Simulation summary

With r2SCAN, we obtain for trigonal Ga2O [P-3m1, trigonal] a volume of 16 Å3/atom.

With r2SCAN, we obtain for Ta9Nb2 [C2/m] a volume of 18 Å3/atom.

Calculations on LaAu2Zn4 [Cmmm] with r2SCAN yield a volume of 19 Å3/atom.

Calculations on tetragonal U2Co2In [P4/mbm, tetragonal] with r2SCAN yield a volume of 19 Å3/atom.

With r2SCAN, we obtain for orthorhombic ZrWMn [Imma, orthorhombic] a volume of 17 Å3/atom.

With r2SCAN+rVV10, we obtain for rhombohedral CaIn2As2 [R-3m, rhombohedral] a volume of 26 Å3/atom.

With TPSS, we obtain for tetragonal Na2ClBr [P4/mmm, tetragonal] a volume of 25 Å3/atom.

With r2SCAN, we obtain for monoclinic Mg2HgZnSe4 [Cm, monoclinic] a volume of 26 Å3/atom.

Calculations on monoclinic Ga4As3P [Cm, monoclinic] with r2SCAN yield a volume of 22 Å3/atom.

Calculations on tetragonal Ru2CuAl [P4/mmm, tetragonal] with optPBE-vdW yield a volume of 13 Å3/atom.

Calculations on tetragonal ScCoAl5 [P4/mmm, tetragonal] with r2SCAN yield a volume of 16 Å3/atom.

Calculations on C16 Zr2Fe (nonmagnetic calculation) with r2SCAN yield a volume of 19 Å3/atom. Measurements on Zr2Fe (I4/mcm) find a volume of 19.01 Å³/atom (diffraction).

Calculations on rhombohedral Ru2Cu [R32, rhombohedral] with r2SCAN yield a volume of 13 Å3/atom.

Calculations on Pt2PdFe3 [P3m1] with HSE06 yield a volume of 14 Å3/atom.

Calculations on Pt2In [P63/mmc] with HSE06 yield a volume of 17 Å3/atom.

With r2SCAN, we obtain for hexagonal Ni7Sn [P-6m2, hexagonal] (biaxial ε∥ = -2.4%, (0001) plane) a volume of 11 Å3/atom.

With r2SCAN+U, we obtain for cubic Ag2Ni2F7 [Fd-3m, cubic] a volume of 12 Å3/atom.

Calculations on monoclinic Ba5Sr4In4 [Cm, monoclinic] with r2SCAN yield a volume of 44 Å3/atom.

Calculations on monoclinic AgFeZr2F11 [C2/m, monoclinic] with r2SCAN+U yield a volume of 15 Å3/atom.

Calculations on tetragonal Ba2SrGaO [P4/mmm, tetragonal] with LAK yield a volume of 32 Å3/atom.

Calculations on CuAl2-type AgIn2 (biaxial ε∥ = -4.5%, (110) plane) with TM yield a volume of 21 Å3/atom. Measurements on unstrained AgIn2 (I4/mcm) find a volume of 22.17 Å³/atom (diffraction).

Calculations on orthorhombic ScY2N3 [Immm, orthorhombic] with LAK yield a volume of 14 Å3/atom.

With HSE06, we obtain for Cr2Ta2C3 [C2/m] (+1% biaxial strain in the (010) plane) a volume of 11 Å3/atom.

Calculations on YCd3 [Cmcm] (at 2 GPa) with r2SCAN yield a volume of 24 Å3/atom. In experiments on YCd3 (Cmcm) at ambient pressure, the volume is 23.13 Å³/atom (diffraction).